DFT results

At the r2SCAN + SOC level, monoclinic As₂Zn (remark: The undoped crystal's own electrons and holes change the coefficient by 10 μV/K or more up to 10¹⁸ per cm³ at 600 K and up to 10¹⁹ at 900 K, and the second set's often at heavier doping and lower temperature too. Those values hang on the gap, and on giving electrons and holes the same relaxation time. r2SCAN usually makes a gap too narrow. HSE06 gives these bands a gap of 0.91 eV) shows a S (undoped, third-best conducting axis, 300 K) of -863 μV/K, a S (undoped, third-best conducting axis, 600 K) of -452 μV/K and a S (undoped, third-best conducting axis, 900 K) of -305 μV/K.
According to DFT (r2SCAN), La₂ScY (space group C2/m) has a Bader partial charge averaged over La sites of -0.06 e, a Bader partial charge averaged over Y sites of 0.39 e and a Bader partial charge averaged over Sc sites of -0.26 e.
According to DFT (r2SCAN), CrB-type ScSi (space group Cmcm) (at 2.5 GPa) has a cell length a of 3.962 Å, a b-axis length of 9.823 Å, a c of 3.635 Å, a crystallographic density D_x of 3.430 g cm⁻³, a mean distance to the closest neighbouring atom of 2.581 Å and a shortest center-to-vertex distance in the Sc coordination polyhedron of 2.749 Å. In the lab, ScSi (Cmcm) shows a = 3.988, b = 9.882, c = 3.659 Å (powder, experimental cell quoted from ICSD 42946, on the paper's own axes). In the lab, ScSi (CrB type, Cmcm) at ambient pressure shows a density of 3.36 g/cm³.
At the r2SCAN+rVV10 level, Rb4FeS4 (space group P42/nmc) shows a Curie point temperature of 26 K, a MFA critical temperature T_c of 37 K, a Curie–Weiss temperature of 37 K, a spin wave (SW) bandwidth W_SW of 13 meV, a spin-wave exchange stiffness D of 35 meV Å² and an exchange stiffness coefficient of 0.20 pJ/m.
According to DFT (r2SCAN), chalcopyrite As₂SiZn (gap: HSE06, wavelength: 589, thickness: 500) has a calculated Kane energy at the minimum direct band gap of 0.00 eV.
According to hybrid DFT (HSE06), Al2SbTe4 (space group P4/nnc) has a calculated direct band gap of 2.07 eV, a calculated SOC-corrected band gap of 1.72 eV and a calculated direct gap E_g,dir with spin-orbit coupling included of 1.89 eV.
According to HSE06 + SOC, electrons in RbAuBr4 (space group P21/c) has a thermoelectric power at 600 K and a carrier density of 1e+18 cm⁻³ of -745 μV/K, a thermoelectric power at 600 K and a carrier density of 1e+19 cm⁻³ of -547 μV/K, a thermoelectric power at 600 K and a carrier density of 1e+20 cm⁻³ of -348 μV/K and a thermoelectric power at 600 K and a carrier density of 1e+21 cm⁻³ of -144 μV/K.
According to r2SCAN+rVV10 with HSE06 band edges, Sb vacancy in Sb2AsS2 (space group C2/m) (site 4i at 0.05 0 0.33) (remark: further charges may be stable) has a (+/3-) charge transition level above the VBM of 0.34 eV and a (+/3-) charge transition level below the CBM of 0.30 eV.
According to DFT (r2SCAN), NaCl-type NPa has a calculated VBM–CBM gap of 0.00 eV.
According to r2SCAN+rVV10, Co₂La₂PbSi (space group P4mm) has a ΔH_f of -0.43 eV/atom.
At the r2SCAN+rVV10 level, Imm2 Cu2GeTe3(121) on I4/mcm TiSb2(112) shows an interfacial work of separation of 0.95 J m⁻², a shortest film–substrate distance of 2.57 Å and a work function difference (Cu₂GeTe₃ minus TiSb₂) of 0.67 eV.
At the DFT (r2SCAN) level, Cs₄O₁₂SrU₃ (space group Im3̄m) shows a distance to the convex hull of 23 meV/atom, a cohesion energy of 5.75 eV/atom, a crystallographic density D_x of 7.18 g cm⁻³ and a formation enthalpy with spin-orbit coupling of -3.031 eV/atom.
According to r2SCAN+rVV10 with HSE06 band edges, V on Hf's site in Hf2TiS6 (space group C2/m) (in the growth that favours it most) has a ΔE_f(q = +1) with the Fermi energy at the VBM of 0.28 eV, a ΔE_f(q = 0) with the Fermi energy at the VBM of 0.66 eV and a ΔE_f(q = -1) with the Fermi energy at the VBM of 1.22 eV.
At the DFT (PBEsol) level, CaNi₈Y₃ (space group Cm) shows a DOS within ~0.4 eV of E_F of 0.781 states/eV per atom.
According to hybrid DFT (HSE06), FO₂Sb (space group Cc) has a calculated direct band gap of 3.26 eV, a calculated SOC-corrected band gap of 3.24 eV and a calculated direct gap E_g,dir with spin-orbit coupling included of 3.27 eV.
According to hybrid DFT (HSE06), hole transport in Ge₂MgTb₂ (space group P4/mbm) has a thermoelectric power at room temperature and a carrier density of 1e+18 cm⁻³ of 2 μV/K, a thermoelectric power at room temperature and a carrier density of 1e+19 cm⁻³ of 2 μV/K, a thermoelectric power at room temperature and a carrier density of 1e+20 cm⁻³ of 2 μV/K and a thermoelectric power at room temperature and a carrier density of 1e+21 cm⁻³ of 2 μV/K.
According to DFT (r2SCAN), Ca₂Cu₁₇ (space group R3̄m) has a copper 3d occupation number per atom of 9.8 and an occupied Cu 3d band center relative to the Fermi level of -3.07 eV.
According to hybrid DFT (HSE06), F_S in AgCdCuS₄Si (space group I4̄) has a (+/0) charge transition level above the VBM of 1.90 eV, a (+/0) charge transition level below the CBM of 0.22 eV, a (0/-) charge transition level above the VBM of 2.08 eV and a (0/-) charge transition level below the CBM of 0.03 eV.
At the DFT (r2SCAN) level, AgNPtSr₂ (space group P4/mmm) shows a ΔH_f of -0.58 eV/atom.
At the DFT-LDA level, IrRh (space group R3̄m) shows a DOS within ~0.2 eV of E_F of 1.103 states/eV per atom, a mean Fermi velocity ⟨v_F⟩ of 6.271 10⁵ m/s, a ħω_p (directional average) of 9.986 eV, a basal-plane Drude plasma energy ħω_p of 10.12 eV, a Drude plasma energy ħω_p along the c axis of 9.711 eV and a ρ_0λ averaged over transport directions of 3.554 10⁻¹⁶ Ω m².
According to PBEsol+DMFT, Zr2WTiSi4 (space group Pm) has a max. long-lived d moment (PM state) of 0.104 μB, a largest instantaneous d-electron local moment of 1.631 μB and an effective mass enhancement of 1.046.
At the DFT (r2SCAN) level, Fe₄Ni₅ (space group I4/mmm) shows a crystallographic density D_x of 8.60 g cm⁻³, a formation energy ΔE_cp relative to the most competing phases of 17 meV/atom, a cohesion energy of 4.75 eV/atom and a total density of states (TDOS) at E_F of 0.61 per eV per atom.
According to DFT-LDA, Al₂Cu₄La (space group Pnma) has a volume of 15.0 Å³/atom.
At the DFT (r2SCAN) level, BaSSeSr (space group R3m) shows a n_o of 2.144 and a refractive index for light polarized along the c axis of 2.145.